First-principles data

CaCu3Fe2Sb2O12 (space group Pn-3) | r2SCAN+U | vibrational entropy S<sub>vib</sub> at T = 50 K 14 J/(mol K) | vibrational entropy S<sub>vib</sub> at T = 100 K 76 J/(mol K) | vibrational entropy S<sub>vib</sub> at T = 200 K 230 J/(mol K) | vibrational entropy S<sub>vib</sub> at T = 298 K 366 J/(mol K) | vibrational entropy S<sub>vib</sub> at T = 600 K 668 J/(mol K) | vibrational entropy S<sub>vib</sub> at T = 1000 K 910 J/(mol K)
ordered Hf<sub>0.5</sub>Ti<sub>0.5</sub>Mo<sub>2</sub> (space group F-43m) | r2SCAN meta-GGA | E_above_hull 80 meV per atom | cohesive energy of the solid 5.67 eV atom⁻¹ | electronic density of states at the Fermi level N(E<sub>F</sub>) 0.50 per eV per atom | bare Sommerfeld coefficient 3.51 mJ/(mol K²) | D<sub>calc</sub> 9.71 g/cm³ | heat of formation with spin-orbit effects included -0.077 eV atom⁻¹
YAl7N8 (space group Cm) | r2SCAN meta-GGA | mean atomic volume V<sub>at</sub> (T = 300 K) 11.38 A^3/atom | ρ(300 K) 3.56 g/cm³ | bulk modulus K<sub>0</sub> in the static approximation 188 GPa | K(T = 0 K) 183 GPa | K(T = 300 K) 182 GPa | constant-pressure heat capacity at 300 K 258 J/(mol K)
BrEuH<sub>2</sub>O<sub>2</sub> (space group P2<sub>1</sub>/m) | r2SCAN+rVV10 | E_above_hull 0.0 meV per atom | cohesive energy of the solid 4.33 eV atom⁻¹ | electronic density of states at the Fermi level N(E<sub>F</sub>) 0.28 per eV per atom | bare Sommerfeld coefficient 4.02 mJ/(mol K²) | D<sub>calc</sub> 5.72 g/cm³
C<sub>4</sub>H<sub>2</sub>N<sub>3</sub>O<sub>4</sub>Rb (space group P2<sub>1</sub>/c) | r2SCAN+rVV10 | heat capacity at constant volume (50 K) 49 J/(mol K) | heat capacity at constant volume (100 K) 88 J/(mol K) | heat capacity at constant volume (200 K) 133 J/(mol K) | heat capacity at constant volume (298 K) 168 J/(mol K) | heat capacity at constant volume (600 K) 249 J/(mol K) | heat capacity at constant volume (1000 K) 300 J/(mol K)
Hf<sub>3</sub>Nd<sub>3</sub>O<sub>14</sub>PbSb (space group P3<sub>1</sub>21), element: Pb | r2SCAN, harmonic, at constant volume | harmonic phonon specific heat C<sub>ph</sub> at 298 K using the r2SCAN functional 438 J/(mol K)
CaSn3S4 (space group Cmmm) | r2SCAN meta-GGA | E_above_hull 95 meV per atom | cohesive energy of the solid 3.85 eV atom⁻¹ | electronic density of states at the Fermi level N(E<sub>F</sub>) 0.003 per eV per atom | bare Sommerfeld coefficient 0.064 mJ/(mol K²) | D<sub>calc</sub> 4.46 g/cm³ | heat of formation with spin-orbit effects included -0.876 eV atom⁻¹
MnMoNi<sub>2</sub> (space group I4/mmm) | PBEsol+DMFT | Sommerfeld coefficient γ 45.36 mJ/(mol K²)
Ru<sub>4</sub>Si<sub>3</sub>Zn (space group P4/mmm) | r2SCAN meta-GGA | E_above_hull 7 meV per atom | cohesive energy of the solid 5.63 eV atom⁻¹ | electronic density of states at the Fermi level N(E<sub>F</sub>) 0.44 per eV per atom | bare Sommerfeld coefficient 8.40 mJ/(mol K²) | D<sub>calc</sub> 9.20 g/cm³
AgBaPtSb<sub>2</sub> (space group P4/nmm) | r2SCAN+rVV10 | E_above_hull 0.0 meV per atom | cohesive energy of the solid 4.22 eV atom⁻¹ | electronic density of states at the Fermi level N(E<sub>F</sub>) 0.29 per eV per atom | bare Sommerfeld coefficient 3.40 mJ/(mol K²) | D<sub>calc</sub> 9.00 g/cm³ | heat of formation with spin-orbit effects included -0.793 eV atom⁻¹
LaPdGaN (space group P4/nmm) | PBEsol+DMFT | Sommerfeld coefficient γ 3.136 mJ/(mol K²)
neodymium(III) perchlorate (Nd(ClO4)3) (space group P6<sub>3</sub>/m) | r2SCAN meta-GGA | vibrational entropy S<sub>vib</sub> at T = 50 K 38 J/(mol K) | vibrational entropy S<sub>vib</sub> at T = 100 K 109 J/(mol K) | vibrational entropy S<sub>vib</sub> at T = 200 K 224 J/(mol K) | vibrational entropy S<sub>vib</sub> at T = 298 K 317 J/(mol K) | vibrational entropy S<sub>vib</sub> at T = 600 K 525 J/(mol K) | vibrational entropy S<sub>vib</sub> at T = 1000 K 709 J/(mol K)
bismuth oxyselenide (Bi2O2Se) (space group I4/mmm), under 5 GPa | DFT (PBEsol) | entropy S at T = 298.15 K 159.60 J/(mol K) [expt.: Bi2O2Se (I4/mmm): standard entropy = 180 J/(mol K) (at 298 K, from decomposition pressures)]
Co<sub>2</sub>Ni<sub>5</sub>V<sub>2</sub> (space group P-1) | r2SCAN meta-GGA | E_above_hull 102 meV per atom | cohesive energy of the solid 4.75 eV atom⁻¹ | electronic density of states at the Fermi level N(E<sub>F</sub>) 0.95 per eV per atom | bare Sommerfeld coefficient 20.25 mJ/(mol K²) | D<sub>calc</sub> 8.62 g/cm³
Mn4Co8Al3Ge (space group R-3m) | r2SCAN meta-GGA | E_above_hull 3 meV per atom | cohesive energy of the solid 4.43 eV atom⁻¹ | electronic density of states at the Fermi level N(E<sub>F</sub>) 0.42 per eV per atom | bare Sommerfeld coefficient 15.8 mJ/(mol K²) | D<sub>calc</sub> 7.71 g/cm³
LaPd9Sn2 (space group P4/mmm) | r2SCAN meta-GGA | E_above_hull 20 meV per atom | cohesive energy of the solid 4.53 eV atom⁻¹ | electronic density of states at the Fermi level N(E<sub>F</sub>) 0.19 per eV per atom | bare Sommerfeld coefficient 5.4 mJ/(mol K²) | D<sub>calc</sub> 10.94 g/cm³ | heat of formation with spin-orbit effects included -0.581 eV atom⁻¹
TiSe (space group P63/mmc) | PBEsol+DMFT | Sommerfeld coefficient γ 3.728 mJ/(mol K²)
O<sub>2</sub>Sn<sub>2</sub>Ti<sub>5</sub>V (space group Amm2) | PBEsol+DMFT | Sommerfeld coefficient γ 23.30 mJ/(mol K²)
Sr2Ni2Zn (space group R-3m) | r2SCAN+rVV10 | E_above_hull 7 meV per atom | cohesive energy of the solid 3.19 eV atom⁻¹ | electronic density of states at the Fermi level N(E<sub>F</sub>) 0.73 per eV per atom | bare Sommerfeld coefficient 8.65 mJ/(mol K²) | D<sub>calc</sub> 4.45 g/cm³
Ag<sub>2</sub>Sc<sub>2</sub>Y (space group Cmcm) | r2SCAN meta-GGA | E_above_hull 47 meV per atom | cohesive energy of the solid 3.78 eV atom⁻¹ | electronic density of states at the Fermi level N(E<sub>F</sub>) 1.02 per eV per atom | bare Sommerfeld coefficient 12.00 mJ/(mol K²) | D<sub>calc</sub> 5.82 g/cm³
NiPd<sub>4</sub>Pt (space group P2/m) | r2SCAN meta-GGA | E_above_hull 26 meV per atom | cohesive energy of the solid 4.48 eV atom⁻¹ | electronic density of states at the Fermi level N(E<sub>F</sub>) 1.09 per eV per atom | bare Sommerfeld coefficient 15.42 mJ/(mol K²) | D<sub>calc</sub> 13 g/cm³ | heat of formation with spin-orbit effects included -0.023 eV atom⁻¹
KBC4N4 (space group I41/a) | r2SCAN meta-GGA | vibrational entropy S<sub>vib</sub> at T = 50 K 30 J/(mol K) | vibrational entropy S<sub>vib</sub> at T = 100 K 84 J/(mol K) | vibrational entropy S<sub>vib</sub> at T = 200 K 167 J/(mol K) | vibrational entropy S<sub>vib</sub> at T = 298 K 230 J/(mol K) | vibrational entropy S<sub>vib</sub> at T = 600 K 361 J/(mol K) | vibrational entropy S<sub>vib</sub> at T = 1000 K 470 J/(mol K)
AlAsSZn (space group R3m) | r2SCAN meta-GGA | vibrational entropy S<sub>vib</sub> at T = 50 K 10.8 J/(mol K) | vibrational entropy S<sub>vib</sub> at T = 100 K 34.8 J/(mol K) | vibrational entropy S<sub>vib</sub> at T = 200 K 79.6 J/(mol K) | vibrational entropy S<sub>vib</sub> at T = 298 K 113.2 J/(mol K) | vibrational entropy S<sub>vib</sub> at T = 600 K 178.8 J/(mol K) | vibrational entropy S<sub>vib</sub> at T = 1000 K 228.8 J/(mol K)
Co<sub>4</sub>P<sub>2</sub>Sc (space group P4<sub>2</sub>/mnm) | r2SCAN meta-GGA | E_above_hull 49 meV per atom | cohesive energy of the solid 4.95 eV atom⁻¹ | electronic density of states at the Fermi level N(E<sub>F</sub>) 0.43 per eV per atom | bare Sommerfeld coefficient 7.14 mJ/(mol K²) | D<sub>calc</sub> 6.84 g/cm³
CaHfN<sub>2</sub> (space group R-3m) | r2SCAN, harmonic | high-to-low edge ratio of the lowest-lying vibrational band gap at the r2SCAN level (1 if no gap opens) 1 | phonon zero-point energy computed with the r2SCAN functional 61.9 meV per atom | r2SCAN phonon entropy S<sub>ph</sub>(298 K) 79.6 J/(mol K)
HfNb2C3 (space group P-3m1) | r2SCAN meta-GGA | vibrational entropy S<sub>vib</sub> at T = 50 K 4.8 J/(mol K) | vibrational entropy S<sub>vib</sub> at T = 100 K 25.8 J/(mol K) | vibrational entropy S<sub>vib</sub> at T = 200 K 70.8 J/(mol K) | vibrational entropy S<sub>vib</sub> at T = 298 K 110.4 J/(mol K) | vibrational entropy S<sub>vib</sub> at T = 600 K 198.6 J/(mol K) | vibrational entropy S<sub>vib</sub> at T = 1000 K 271.2 J/(mol K)
Al<sub>2</sub>ScSi<sub>2</sub> (space group P-3m1) | r2SCAN meta-GGA | wavenumber of the lowest-lying optical phonon at the Brillouin zone centre (negative if imaginary) 162.1 cm⁻¹ | α<sub>V</sub>/3 (300 K) 10.29 ×10⁻⁶ K⁻¹ | Grüneisen coefficient at a temperature of 300 K 1.364 | Cp (300 K) 111.05 J/(mol K) | entropy S at T = 298.15 K 122.10 J/(mol K)
amorphous Zr90Ge5Hf5 oxide | r2SCAN+rVV10 (remark: a learned potential made the glass) | vibrational entropy S<sub>vib</sub> at 300 K 2.25 k_B per atom | zero-point energy per atom 68.8 meV per atom
Ag<sub>3</sub>CuLa<sub>3</sub> (space group Imm2) | r2SCAN meta-GGA | E_above_hull 24 meV per atom | cohesive energy of the solid 3.71 eV atom⁻¹ | electronic density of states at the Fermi level N(E<sub>F</sub>) 0.76 per eV per atom | bare Sommerfeld coefficient 12.53 mJ/(mol K²) | D<sub>calc</sub> 7.27 g/cm³
monoclinic nickel diphosphide (NiP2) | r2SCAN meta-GGA | vibrational entropy S<sub>vib</sub> at T = 50 K 3.0 J/(mol K) | vibrational entropy S<sub>vib</sub> at T = 100 K 13.2 J/(mol K) | vibrational entropy S<sub>vib</sub> at T = 200 K 39.3 J/(mol K) | vibrational entropy S<sub>vib</sub> at T = 298 K 61.8 J/(mol K) | vibrational entropy S<sub>vib</sub> at T = 600 K 108.9 J/(mol K) | vibrational entropy S<sub>vib</sub> at T = 1000 K 146.1 J/(mol K) [expt.: standard entropy = 73.3 J/(mol K) (298 K)]
ordered Al<sub>2</sub>CSe<sub>0.5</sub>S<sub>0.5</sub> (space group I-4) | r2SCAN meta-GGA | vibrational entropy S<sub>vib</sub> at T = 50 K 2.4 J/(mol K) | vibrational entropy S<sub>vib</sub> at T = 100 K 13.6 J/(mol K) | vibrational entropy S<sub>vib</sub> at T = 200 K 43.6 J/(mol K) | vibrational entropy S<sub>vib</sub> at T = 298 K 70.0 J/(mol K) | vibrational entropy S<sub>vib</sub> at T = 600 K 128.8 J/(mol K) | vibrational entropy S<sub>vib</sub> at T = 1000 K 177.2 J/(mol K)
Au<sub>3</sub>Pd<sub>2</sub>Pt<sub>2</sub> (space group C2/m) | r2SCAN meta-GGA | E_above_hull 69 meV per atom | cohesive energy of the solid 4.27 eV atom⁻¹ | electronic density of states at the Fermi level N(E<sub>F</sub>) 0.92 per eV per atom | bare Sommerfeld coefficient 15.19 mJ/(mol K²) | D<sub>calc</sub> 17.6 g/cm³ | heat of formation with spin-orbit effects included -0.020 eV atom⁻¹